Computed values

Calculations on K2ScNpS4 (P2/m) with r²SCAN+rVV10 yield an average K Bader charge of 0.80 e, an average Sc Bader charge of 1.89 e, an average Np Bader charge of 1.87 e and an average S Bader charge of -1.34 e.

With r²SCAN+U, we obtain for double perovskite La2MgZrO6 a shear modulus of 77 GPa and an E of 197 GPa.

Calculations on Ti2AuSi2 (P4/mbm) with r²SCAN yield a heat of formation of -0.61 eV atom⁻¹.

Calculations on Ru2Rh (Cmcm) with r²SCAN yield a hyperbolic window width of 0.00 eV and a ⟨ε_2^inter⟩ (800–2500 nm) of 87.

With r²SCAN, we obtain for La8MgAl2 (Immm) a La-5d N(E_F) per eV per La atom of 1.30, a La-4f N(E_F) per eV per La atom of 0.14 and an Al-3p N(E_F) per eV per Al atom of 0.43.

With rVV10, we obtain for Sn2Pb2SeTe3 (R3m) a volume per atom of 33.4 Å³/atom.

Calculations on KSr3Ta4O12 (Im-3) with r²SCAN yield a compression modulus of 190 GPa.

Calculations on TiW5 (Cmmm) with r²SCAN yield a volume per atom of 15.8 Å³/atom.

Calculations on Th6Mn23-type Yb6Fe23 with r²SCAN yield an absorptive part of the interband relative permittivity at 3 eV of 15 and an absorptive part of the interband relative permittivity at 5 eV of 5.3.

With HSE06, we obtain for Ir3Si7 (Im-3m) a calculated E_g^dir of 1.00 eV, a calculated E_gap with SO coupling of 0.74 eV and a calculated lowest direct energy gap with spin–orbit effects of 0.92 eV.

Calculations on LiPd6Bi (P4/mmm) with r²SCAN yield an absorptive part of the interband relative permittivity at 0.5 eV of 43, an absorptive part of the interband relative permittivity at 0.75 eV of 41, an absorptive part of the interband relative permittivity at 1 eV of 45, an absorptive part of the interband relative permittivity at 1.25 eV of 51, an absorptive part of the interband relative permittivity at 1.5 eV of 39 and an absorptive part of the interband relative permittivity at 2 eV of 25.

With r²SCAN, we obtain for Sc2Pd2Si3 (Cmcm) (remark: metallic, and in good metals electrons carry most of the heat) a bulk-to-shear modulus ratio of 1.86, a v_l of 6.50 km/s, a transverse acoustic velocity of 3.64 km/s, an average elastic wave velocity v_m of 4.05 km/s, a T_Debye of 475 K and a glass limit of κ_lat of 1.2 W/(m K).

Calculations on VGeAs (P4/nmm) with r²SCAN yield an occupied As 4s band centre relative to E_F of -11.29 eV, an As 4p orbital occupancy per atom of 3.5 and an occupied As 4p band centre relative to E_F of -3.72 eV.

Calculations on K3Li2PdF9 (P-3m1) with r²SCAN yield a volume per atom of 13.4 Å³/atom.

With optPBE-vdW, we obtain for the (10-11) face of Co4Pd (R-3m) (8.8 Å thick film) a magnetic moment of 1.44 μ_B/atom.

With r²SCAN, we obtain for MnCo5 (C2/m) a Mn-3d N(E_F) per eV per Mn atom of 0.33 and a Co-3d N(E_F) per eV per Co atom of 0.77.

With r²SCAN+rVV10, we obtain for CH3O3PSn (P2_1/c) an electron m* at 2° relative to the a axis of 0.76 m_e, an electron mass 2° off the ab-plane normal of 0.88 m_e and an electron m* (∥ b) of 1.5 m_e.

With rVV10+U, we obtain for cubic BaFeO3 a volume per atom of 13.0 Å³/atom. Experimentally, BaFeO3 (R3m) has a volume of 13.08 Å³/atom (293 K, diffraction).

With DD-RSH-CAM, we obtain for BaPbTi2O6 (Pmm2) a calculated lowest direct band-gap energy E_dir of 4.427 eV.

Calculations on Ca5PbS6 (C2/m) with HSE06 yield a calculated E_g^dir of 3.66 eV, a calculated E_gap with SO coupling of 3.32 eV and a calculated lowest direct energy gap with spin–orbit effects of 3.57 eV.

Calculations on Mg2TaWO6 (R3) with r²SCAN+U yield a conduction-band effective mass parallel to the ab plane of 6.1 m_e and a conduction-band effective mass along c of 8.8 m_e.

With r²SCAN, we obtain for Mo2Ir3Zn (P4/mmm) a calculated E_gap with SO coupling of 0.00 eV.

Calculations on MgSnAsP (Cc) with r²SCAN+rVV10 yield a compression modulus of 60 GPa.

With r²SCAN, we obtain for K2TaSbO6 (Fm-3m) a magnetic moment of 0.00 μ_B/atom.

Calculations on BaPd2SnSe4 (I-42m) with r²SCAN+rVV10 yield an electric field gradient (EFG) V_zz at selenium nuclei of -31.4 ×10²¹ V/m² and an electric field gradient asymmetry η at the selenium nucleus of 0.44.

Calculations on Pu4PI5 (C2/m) with r²SCAN+rVV10 yield a calculated E_g of 0.00 eV.

Calculations on NiIn2S4 (Imma) (at 300 K) with r²SCAN yield a frequency at 50% cumulative lattice thermal conductivity of 38 1/cm and a frequency at 90% cumulative lattice thermal conductivity of 98 1/cm.

With r²SCAN, we obtain for Ca3SF3 (R-3) (calculated at 300 K) an a-axis lattice thermal conductivity of a single 100 nm grain of 3.2 W/(m K), a single-grain lattice thermal conductivity κ_l (b axis, 100 nm grain) of 3.2 W/(m K) and a phonon thermal conductivity in the c direction inside one 100 nm grain of 3.5 W/(m K).

Calculations on LaRhCuSn2 (P2_1/m) with r²SCAN yield a Re(ε) at 633 nm of -2.4 and an optical dielectric constant (imaginary part, 633 nm) of 11.

With r²SCAN + spin-orbit coupling, we obtain for Ba2LaPaO6 (P21/c) a spin splitting ΔE_VB of 0.00 meV, a linear spin-splitting coefficient for holes of 0.00 eV Å, a conduction-band spin splitting of 0.00 meV and a conduction-band spin-splitting constant α of 0.00 eV Å.

Calculations on CaZrWN4 (Pnma) with r²SCAN yield a volume per atom of 14.9 Å³/atom.

Calculations on Mn3Nb7O14 (Cmcm) with r²SCAN yield a heat of formation of -2.46 eV atom⁻¹.